DFT results

* CoI2O6 (P2_1): r²SCAN bulk modulus 38 GPa; vs experiment: bulk modulus 29.8 GPa (powder, high-pressure X-ray diffraction)
* ZrK2Ge2O7 (C2/c), calculated at 300 K: r²SCAN lattice thermal conductivity 2.1 W/(m K), isotopically pure lattice thermal conductivity 2.1 W/(m K), lattice thermal conductivity in 100 nm grains 1.9 W/(m K), lattice thermal diffusivity 0.95 mm²/s, isochoric heat capacity 2.22 MJ/(m³ K), heat capacity weighted anharmonic linewidth percent of frequency 3.1
* Ti2Fe2Co2InGa (P-4m2): r²SCAN formation energy -0.21 eV/atom
* Pd4BaB (P6/mmm): r²SCAN (remark: metallic, and in good metals electrons carry most of the heat) bulk over shear modulus 2.52, longitudinal sound speed 4.39 km/s, transverse sound speed 2.24 km/s, mean sound speed 2.51 km/s, Debye temperature 288 K, minimum lattice thermal conductivity 0.74 W/(m K)
* Ru4NiY5 (P4/mmm): r²SCAN unscreened plasma energy of free electrons 5.25 eV, least unscreened plasma energy over polarisations 5.18 eV, lowest plasmon 11.58 eV, plasmonic quality −ε1/ε2 at 633 nm 0.29, sunlight absorbed by an opaque piece 41 %, daylight through a 10 nm film 39 %
* SrKCO3F (P-6m2): SevenNet-0 (machine-learned potential) volume 16.7 Å³/atom; vs experiment: volume 16.07 Å³/atom (293 K, diffraction)
* LiK2BO3 (P1), substitutional phosphorus on the oxygen site (site 3 of 3), 1 out of 18: HSE lattice constant a 9.036 Å, lattice constant b 6.222 Å, lattice constant c 7.486 Å, mean distance from the doped site to its nearest neighbour 1.938 Å, change in volume per atom 6.813 %
* Al3CuNi4 (P4/mmm): PET-OMat-S (machine-learned potential) formation energy -0.52 eV/atom
* GeTe3 (Pmm2): HSE theoretical band gap 0.00 eV
* La21Fe8C12Bi7 (Fm-3m): r²SCAN states at the Fermi level 0.47 per eV per atom
* Cr5B3 (001) [I4/mcm]/SnO (001) [P4/nmm]: r2SCAN+rVV10 shortest distance across 2.61 Å, interface dipole 1.05 eV
* Au4Ba3Ge2 (C2/m): r²SCAN (remark: metallic, and in good metals electrons carry most of the heat) bulk over shear modulus 2.70, longitudinal sound speed 3.02 km/s, transverse sound speed 1.51 km/s, mean sound speed 1.69 km/s, Debye temperature 165 K, minimum lattice thermal conductivity 0.36 W/(m K)
* Pb3Se2I2 (C2/m): r2SCAN+rVV10 band centre from the valence band top (filled shells, I 5p) -2.19 eV
* NpNiAg2O6 (R-3): r2SCAN+U resistivity times mean free path along worst axis 94.6 ×10⁻¹⁶ Ω m², spin polarisation of current 100 %
* amorphous Zr85La15 oxynitride with 30% N: r2SCAN+rVV10 (remark: a learned potential made the glass) harmonic heat capacity (500 K) 0.484 J/(g K), harmonic heat capacity (600 K) 0.499 J/(g K)
* W3Mo3Ni2 (P4mm): r²SCAN formation energy 0.19 eV/atom
* GaCuPt6 (P4/mmm): r²SCAN reflectance (450 nm) 60 %, reflectance (550 nm) 65 %, reflectance (633 nm) 63 %, reflectance (650 nm) 63 %
* CrMg2SrN4 (Pmn2_1), calculated at 300 K: r²SCAN median free path (heat carriers) 65 nm, median speed (heat carriers) 3.3 km/s, median lifetime (heat carriers) 18 ps
* In2SiS3 (P-1): an optimally tuned hybrid (PBE-based) tuned share of exact exchange at short range 38.4 %, spread of the Wannier function that it's tuned on 3.07 Å²
* MnV2 (I4/mmm): mBEEF volume 12.0 Å³/atom
* Sn2TeS6 (P-31m): r2SCAN+rVV10 shifted to the HSE06 gap refractive index at long wavelengths 3.15, electronic permittivity 9.95, refractive index at 589 nm 4.35, birefringence at long wavelengths 0.352, birefringence at 589 nm 1.226, onset of direct absorption at 1 per μm 2.03 eV
* VMgO3 (Cmcm), double counting: following, kelvin: 600: r2SCAN+DMFT at 600 K magnetic ions' share of the states at the poorer edge of the gap by DMFT, taken as 0 if there is no gap or a wide band sets it 81 %
* CoBiF5 (C2/c): r2SCAN+U formation energy -2.45 eV/atom
* Ag2HfTeO6 (R3), electrons: HSE06 with spin–orbit coupling Seebeck coefficient at 600 K (doping 1e+18 per cm³) -460 μV/K, Seebeck coefficient at 600 K (doping 1e+19 per cm³) -266 μV/K, Seebeck coefficient at 600 K (doping 1e+20 per cm³) -102 μV/K